Computed values

MgZnO₂ (R3m), +1.5% biaxial strain in the (0001) plane, other dimensions held by PBE+D3 -> calculated direct gap E_g,dir 1.595 eV; vs observed: MgZnO2 (alloy, P63mc): band gap = 4.5 eV (film)
Na₃Gd₂Ir₂O₈ (P2) by DFT-r2SCAN -> ΔE_f -1.99 eV per atom
Cs₅AuSn₄ (Cc) by DFT-r2SCAN -> net magnetization 0.00 μ_B/atom
KNa₂Cu₃Sb₂ (R3̄m) by DFT-r2SCAN -> mass density 4.50 g/cm³, energy relative to competing phases 41 meV/atom, cohesive energy (E_coh) 2.78 eV per atom
SnAsTe₃ (R3m) by r2SCAN+rVV10 -> mean atomic volume 29.9 Å3/atom
Li₂Ge₃ON₄ (P2₁) by r2SCAN+rVV10 -> mean atomic volume 10.8 Å3/atom
hexagonal LaPO₄ by PBEsol, Reuss's bound at 300 K -> bulk modulus in the Reuss approximation at 300 K calculated with the PBEsol functional 93 GPa; vs observed: LaPO4 (P21/c): bulk modulus = 117 GPa (polycrystal)
D022 TiAl₃ (I4/mmm), -0.8% uniaxial strain along [001] by EAM (force field) (remark: doubtful: it relaxed to a cell whose proportions differ from the given one's by over 8%) -> minimum optical phonon frequency ω_min at the Γ point (imaginary modes negative) 227.7 1/cm
alpha-As2Te3 (C2/m) by DFT-r2SCAN -> mass density 5.74 g/cm³, energy relative to competing phases 1 meV/atom, cohesive energy (E_coh) 2.51 eV per atom; vs observed: density = 6.25 g/cm³ (monoclinic), cohesive energy = 2.64 eV per atom (heats of formation)
CdAs₂ (I4₁22), at 1.5 GPa by DFT-PBEsol (remark: doubtful: the gap is so narrow that the bands may be inverted) -> m_h* (harmonic average over directions) 0.162 m_0; vs observed: CdAs2 (I4122) at ambient pressure: hole mass = 0.094 m_e (along c, cyclotron resonance)
Li2Po (Fm-3m) by DFT-PBE -> net magnetization 0.00 μ_B/atom
BaSrO₂ (P4/mmm), start: r²SCAN by GW (G₀W₀@r2SCAN) -> calculated band gap 3.75 eV
InBr (Cmcm) by r2SCAN, of the electrons alone -> linear birefringence 0.365, refractive index n 2.730
TlPbP₂Se₆ (Pc) by DFT-r2SCAN -> mass density 5.88 g/cm³, energy relative to competing phases 37 meV/atom, cohesive energy (E_coh) 2.99 eV per atom, Fermi-level density of states 0.57 per eV per atom
EuTiN₂ (Pmmn), (0 0 1) slab by DFT-r2SCAN -> kinetic barrier to dissociation of surface-bound H₂ with the r2SCAN meta-GGA 0.12 eV, kinetic barrier to dissociative adsorption of H₂ gas with the r2SCAN meta-GGA 0.02 eV, E_FS(H₂ dissociation, adjacent fragments, r²SCAN) -0.36 eV, H₂ dissociation TS energy (r2SCAN) 0.02 eV, r2SCAN molecular adsorption energy of H₂ -0.10 eV
HfZr₂CN₂ (P3̄m1) by PET-OMat-S (machine-learned potential) -> C44 159.8 GPa, ν_VRH 0.233, polycrystalline P-wave velocity 6.886 km/s, aggregate shear-wave velocity V_S 4.060 km/s, θ_D from the mean sound velocity 579.8 K